- Ti2CuSb3 [P-4m2]: PET-OMAD-S (machine-learned potential) volume 19.2 Å³ per atom [experimental value: volume 22.18 Å³/atom (diffraction)]
- RbIBr2 (rubidium dibromoiodide) [R-3m], +2.4% [0001] uniaxial strain: DFT (PBEsol) volume 53.1 Å³ per atom
- Ga3In3PSb5 [Pm], +0.8% [001] uniaxial strain: PET-MAD-S 1.6 (machine-learned potential) volume 30.4 Å³ per atom
- ZrAl2BaO6 [R32], at 12 GPa: DFT (r2SCAN) volume 10.2 Å³ per atom
- VMg4O5 [I4/m]: DFT (r2SCAN) volume 9.5 Å³ per atom
- Al0.5Ga1.5Se3 [Cc], chemically disordered alloy: DFT (r2SCAN) volume 25.2 Å³ per atom
- In2Rh8TiHf5 [P2/m], under biaxial strain of -2.4% in the (100) plane: DFT (PBEsol) volume 16.3 Å³ per atom
- Ni2GaAl [P4/mmm]: MS-PBEl volume 11.9 Å³ per atom